First-principles data

- calcium manganese oxide [P6₃22, hexagonal]: r2SCAN+U pressure derivative of the band gap 19.2 meV/GPa, calculated dE_g/d ln V -2.18 eV, calculated rate of change of the minimum vertical gap with the natural logarithm of volume -2.08 eV, logarithmic volume derivative of the magnetic moment 0.31, bulk modulus of elasticity 113 GPa; vs expt.: CaMnO3 (orthorhombic perovskite, Pnma): bulk modulus = 171 GPa (powder, angle-dispersive XRD under pressure)
- Zn2AsI [I-42d]: PBEsol elastic tensor component C33 63.26 GPa, elastic tensor component C44 24.29 GPa, highest Γ-point phonon frequency of the simulation cell 292.8 cm-1, VRH Poisson's ratio 0.307, longitudinal acoustic velocity (polycrystalline average) 3.557 km/s, transverse elastic wave velocity in the polycrystal 1.879 km/s